First-principles data

| Crystal | Space group | System | Functional | Remark | Result | experiment |
|---|---|---|---|---|---|---|
| cubic spinel Zn2GeO4 | - | - | hybrid DFT (HSE06) | - | calculated bandgap energy 3.5 eV | Zn2GeO4 (R-3): band gap = 4.68 eV |
| amorphous Si5Se63Te32 | - | - | r²SCAN+rVV10 | a learned potential made the glass | specific heat capacity in the harmonic approximation at 100 K 0.204 kJ/(kg K); specific heat capacity in the harmonic approximation at 150 K 0.233 kJ/(kg K); specific heat capacity in the harmonic approximation at 200 K 0.247 kJ/(kg K); specific heat capacity in the harmonic approximation at 250 K 0.254 kJ/(kg K); specific heat capacity in the harmonic approximation at 300 K 0.259 kJ/(kg K); specific heat capacity in the harmonic approximation at 400 K 0.264 kJ/(kg K) | - |
| Ti2CoPt2CuAl2 | P-4m2 | - | DFT (r2SCAN) | - | mean Bader basin volume V_Bader of Ti 9.3 Å3; mean Bader basin volume V_Bader of Co 14.7 Å3; mean Bader basin volume V_Bader of Pt 26.1 Å3; mean Bader basin volume V_Bader of Cu 14.4 Å3; mean Bader basin volume V_Bader of Al 6.6 Å3 | - |
| RbCaCdCl5 | C2/c | - | r²SCAN+rVV10 shifted to the HSE06 gap | - | refractive index at 589 nm in a direction 10° from the a axis 1.65; index of refraction along b at a wavelength of 589 nm 1.66; n(589 nm) nearly ⊥ ab 1.68 | - |
| Mg2CrPd9 | P4/mmm, tetragonal | - | DFT (r2SCAN) | - | bulk elastic modulus 151 GPa | - |
| Na3Ca(CO3)(PO4) | P21/m | - | r²SCAN shifted to the HSE06 gap | - | index of refraction along b at a wavelength of 589 nm 1.51; refractive index at 589 nm in a direction 17° from the a axis 1.57; refractive index at 16° from [001] at a wavelength of 589 nm 1.58 | - |
| (010) Sc2AlNbO7 surface | Cm, monoclinic | thickness t = 8.9 Å | hybrid DFT (HSE06) | - | calculated bandgap energy 5.5 eV | - |
| AgSbTe2 | P4/mmm, tetragonal | - | r²SCAN+rVV10 | - | formation energy from the elements 0.0 eV atom⁻¹ | AgSbTe2 (Fm-3m): formation enthalpy = -44.5 kJ/mol (298 K, EMF) |
| Y3ScO6 | Ia-3, cubic | Y_i | r²SCAN with HSE06 band edges | further charges may be stable | unpaired-spin count for q = +3 0.00; unpaired-spin count for q = +2 1; unpaired-spin count for q = +1 0.00 | - |
| Ca2Mg2Zn | R-3m, rhombohedral | - | DFT (r2SCAN) | - | Zn 3d orbital occupancy per atom 10; DOS-weighted average of E − EF over occupied Zn 3d states -7.36 eV | - |
| EuOsRhB2 | F222, orthorhombic | - | DFT (r2SCAN) | - | Eu 5d projected DOS at the Fermi level (states/eV per Eu atom) 0.20; Eu 4f projected DOS at the Fermi level (states/eV per Eu atom) 2.32; Os 5d projected DOS at the Fermi level (states/eV per Os atom) 0.41; Rh 4d projected DOS at the Fermi level (states/eV per Rh atom) 0.31; B 2p projected DOS at the Fermi level (states/eV per B atom) 0.16 | - |
| Pd3Ag2Zn | Cmmm, orthorhombic | - | DFT (r2SCAN) | - | imaginary part of the interband dielectric function at 3 eV 8.8; imaginary part of the interband dielectric function at 5 eV 4.5 | - |
| Mg2ZnP2 | P3m1, trigonal | in the Mg2ZnAs2 lattice | rev-vdW-DF2 | - | calculated smallest direct gap 0.861 eV | - |
| K2CrI4 | I4/mmm | - | hybrid DFT (HSE06) | - | calculated bandgap energy 0.0 eV | - |
| Ba3CaFe2O9 | P-3m1, trigonal | - | PBEsol+DMFT | - | largest long-lived d-shell local moment in the paramagnetic state 2.902 μB; instantaneous d-shell moment (maximum over sites) 3.167 μB | - |
| P21/c Sr2B2O5(001) on F-43m AlP(110) | - | - | r²SCAN+rVV10 | - | work of separation W_sep 1.66 J m⁻²; shortest interatomic distance across the interface 1.87 Å; dipole-induced potential shift at the interface -3.90 eV | - |
| K2TbDyS4 | P2/m, monoclinic | - | r²SCAN+rVV10 | - | average volume per atom 26 Å³ per atom | - |
| V7P4 | C2/m, monoclinic | - | DFT (r2SCAN) | - | shear elastic modulus 125 GPa; modulus of elasticity 313 GPa; Poisson's ratio 0.25; mass density 5.74 g cm⁻³; hydrostatic bulk modulus 211 GPa; universal elastic anisotropy (AU) 0.11 | - |
| CoIn2TeO8 | Cmmm, orthorhombic | - | hybrid DFT (HSE06) | - | calculated bandgap energy 0.4 eV | - |
| Ba7Al13 | P-3m1 | - | DFT (r2SCAN) | - | reflectance (λ = 450 nm) 56 %; reflectance (λ = 550 nm) 56 %; reflectance (λ = 633 nm) 54 %; reflectance (λ = 650 nm) 54 % | - |
| beta-TaON | P21/c | Ni on Ta's site | hybrid DFT (HSE06) | further charges may be stable | zero-phonon energy for hole capture at a centre of charge -3 1.73 eV; reorganisation energy λ for hole capture by a centre of charge -3 0.61 eV; avg. phonon energy (h⁺ capture at q = -3) 58 meV; HR factor S, lower limit (h⁺ capture, charge state -3) 10.6; classical activation barrier to radiationless hole capture at a centre of charge -3 0.52 eV; luminescence peak if a centre of charge -3 captures a hole radiatively 1.12 eV | - |
| orthorhombic BaSi2 | - | - | DFT (PBEsol) | - | average volume per atom 28 Å³ per atom | volume = 29.03 Å³/atom (diffraction) |
| HoMnO3 | Pnma | - | r²SCAN+U shifted to the HSE06 gap | 4f levels left out | calculated absorption onset energy minus bandgap 0.77 eV; direct-transition absorption onset at α = 10 × 10⁴ cm⁻¹ 2.95 eV; α at 589 nm (direct transitions only) 0.019 per μm; ideal solar conversion efficiency of a 0.5 micron thick PV cell without phonon-assisted absorption 6.5 % | - |
| MgZn5S4Te2 | R3 | - | GW (G0W0@r²SCAN) | - | calculated smallest direct gap 2.758 eV; median optical excitation energy 6.835 eV | - |